{"compound": "Tl6SCl4", "space_group": "P4/mnc", "method": "r2SCAN+rVV10", "E_form [eV/atom]": -1.00, "experimental value": "Tl6SCl4 (phase not stated): formation enthalpy = -928.1 kJ/mol, or -0.8745 eV/atom (298 K, EMF)"}
{"compound": "intermetallic NiAgSn2", "space_group": "P-3m1", "method": "r²SCAN", "E_form [eV/atom]": -0.06}
{"compound": "CdPb3F8 (cadmium lead fluoride)", "space_group": "Pm-3m", "method": "PBE", "E_form [eV/atom]": -2.32}
{"compound": "D03 Cu3Al", "system": "+2.4% biaxial (001) strain at constant perpendicular cell length", "method": "PBEsol", "density of electronic states g(E) within roughly 0.2 eV on either side of the Fermi level [states/eV per atom]": 0.273, "average vF [10⁵ m/s]": 11.69, "isotropically averaged Drude plasma energy [eV]": 8.976, "bare in-plane plasma frequency ωp,ab [eV]": 8.985, "intraband plasma energy for polarisation parallel to the c axis [eV]": 8.958, "orientationally averaged ρλ figure of merit [10⁻¹⁶ Ω m²]": 7.273}
{"compound": "B2 CoAl", "space_group": "Pm-3m", "system": "+2.25% [110] uniaxial strain, lateral dimensions fixed", "method": "PBEsol", "lowest zone-center optical phonon frequency (negative if imaginary) [cm⁻¹]": 310.4, "λep": 0.068, "electron mean free path at room temperature [nm]": 59.15}
{"compound": "K2Mn3Cd5P6 (potassium manganese cadmium phosphide)", "space_group": "R3m", "method": "r2SCAN+rVV10", "theoretical band-gap energy [eV]": 0.25}
{"compound": "hexagonal LiCdBO3", "method": "r2SCAN+rVV10", "magnetic moment [Bohr magnetons per atom]": 0.00}
{"compound": "Fe2P-type Mn2P", "space_group": "P-62m", "method": "r²SCAN", "crystal density [g cm⁻³]": 6.27, "ΔE vs. competing phases [meV/atom]": 13, "crystal binding energy relative to isolated atoms [eV/atom]": 3.82, "density of states at the Fermi energy [per eV per atom]": 0.48, "experimental value": "density = 6.33 g/cm³"}
{"compound": "AgCuSn2", "space_group": "P3m1", "method": "r²SCAN", "E_form [eV/atom]": 0.28}
{"compound": "Ca2TiGeN4", "space_group": "I-4", "method": "r²SCAN", "crystal density [g cm⁻³]": 3.84, "ΔE vs. competing phases [meV/atom]": 73, "crystal binding energy relative to isolated atoms [eV/atom]": 5.13}
{"compound": "α-alane (AlH3)", "system": "pressure: 10 GPa", "method": "PBEsol", "elastic modulus C13 [GPa]": 47.94, "elastic modulus C33 [GPa]": 177.6, "elastic modulus C44 [GPa]": 78.20, "Poisson's ratio from the Hill-averaged bulk and shear moduli": 0.181, "polycrystalline longitudinal sound velocity [km s⁻¹]": 9.586, "transverse wave speed cT in a polycrystalline solid [km s⁻¹]": 5.983}
{"compound": "SrPt2", "space_group": "Fd-3m", "method": "LDA", "density of electronic states g(E) within roughly 0.2 eV on either side of the Fermi level [states/eV per atom]": 0.659}
{"compound": "Ba2ZrTiO6 (barium zirconium titanium oxide)", "space_group": "Fm-3m", "method": "LDA", "static relative permittivity": 76.5}
{"compound": "TlMnCl4 (thallium manganese chloride)", "space_group": "R-3", "method": "r²SCAN", "crystal density [g cm⁻³]": 4.11, "ΔE vs. competing phases [meV/atom]": 5, "crystal binding energy relative to isolated atoms [eV/atom]": 3.06}
{"compound": "GeSi3C3Sn", "space_group": "R3m", "system": "(11-20) facet, d_slab = 8.4 Å", "method": "LDA", "remark": "doubtful: it includes the strain energy of another functional's geometry", "specific surface energy [J m-2]": 1.32}
{"compound": "cubic Mg2Ge", "method": "SCAN", "remark": "without LO-TO splitting", "top zone-centre optical mode [cm⁻¹]": 261}
{"compound": "intermetallic RuIr", "space_group": "R-3m", "method": "optB88-vdW", "density of electronic states g(E) within roughly 0.2 eV on either side of the Fermi level [states/eV per atom]": 0.951, "average vF [10⁵ m/s]": 6.758}
{"compound": "LiSrBiTe (lithium strontium bismuth telluride)", "space_group": "I4/mmm", "method": "r2SCAN+rVV10", "cell volume per atom [Å^3/atom]": 29.4}
{"compound": "BaMoO4", "space_group": "I41/amd", "method": "r²SCAN", "remark": "without LO-TO splitting", "top zone-centre optical mode [cm⁻¹]": 924, "experimental value": "BaMoO4 (I41/a): highest zone-centre phonon = 892 cm⁻¹ (spontaneous Raman)"}
{"compound": "K2CuSbCl6", "space_group": "Fm-3m", "method": "HSE06", "theoretical minimum direct band gap [eV]": 2.85}
{"compound": "Na3SbS4", "space_group": "P42/nmc", "method": "r²SCAN", "E_form [eV/atom]": -0.80}
{"compound": "intermetallic Pd9HgTlPb", "space_group": "I4mm", "method": "r²SCAN", "magnetic moment [Bohr magnetons per atom]": 0.00}
{"compound": "GaBPSb", "space_group": "P3m1", "system": "+3% biaxial strain in the (0001) plane", "method": "PBE0@PBE", "theoretical lowest direct band-gap energy E_dir [eV]": 1.681}
{"compound": "ScRhH3 (scandium rhodium hydride)", "space_group": "Imma", "method": "r²SCAN", "crystal density [g cm⁻³]": 5.76, "ΔE vs. competing phases [meV/atom]": 100, "crystal binding energy relative to isolated atoms [eV/atom]": 3.83, "density of states at the Fermi energy [per eV per atom]": 0.45}